At the r²SCAN+rVV10 level, ordered RhIn0.5Ga0.5 [Fm-3m] shows an average volume per atom of 15 A^3/atom.

According to DFT (r2SCAN), the bismuth zinc zirconium oxide Bi2ZnZrO6 [P21] has an average volume per atom of 13 A^3/atom.

According to DFT (r2SCAN), PrNiSn3 intermetallic [Cmmm] has an average volume per atom of 24 A^3/atom.

According to DFT (r2SCAN), Ag4BrClF2 [Pmmn] has an average volume per atom of 21 A^3/atom.

According to DFT (r2SCAN), ZnPt(CN)6 [Fm-3m] has an average volume per atom of 21 A^3/atom.

According to DFT (r2SCAN), the technetium phosphide TcP3 [Pnma] has an average volume per atom of 15 A^3/atom.

According to DFT (r2SCAN), Zr2Ti4Zn3N3 [C2/c] has an average volume per atom of 14 A^3/atom.

At the DFT (r2SCAN) level, Zr2TaRh3 intermetallic [Immm] shows an average volume per atom of 18 A^3/atom.

At the revPBE+D3 level, neodymium ditelluride (NdTe2) [P4/nmm] shows an average volume per atom of 29 A^3/atom. Experimentally, it has a volume of 29.30 Å³/atom (diffraction).

At the DFT (r2SCAN) level, TaMoIr6 intermetallic [P4/mmm] shows an average volume per atom of 15 A^3/atom.

At the DFT (r2SCAN) level, Ba2Sc8Mg3Ir5 intermetallic [I4/mmm] shows an average volume per atom of 23 A^3/atom.

According to optB86b-vdW, LaPd2Sn [R-3m] has an average volume per atom of 22 A^3/atom.

At the BEEF-vdW level, V2Ni3 intermetallic [I4/mmm] shows an average volume per atom of 12 A^3/atom.

According to r²SCAN+rVV10, Ag2SnAsTe4 [P2/m] has an average volume per atom of 26 A^3/atom.

At the r²SCAN+rVV10 level, the thallium strontium protactinium telluride Tl3Sr2PaTe6 [C2/m] shows an average volume per atom of 37 A^3/atom.

At the SevenNet-0 (machine-learned potential) level, gallium niobate (GaNbO4) [Pnc2] shows an average volume per atom of 11 A^3/atom. In experiments on GaNbO4 (C2), the volume is 12.59 Å³/atom (diffraction).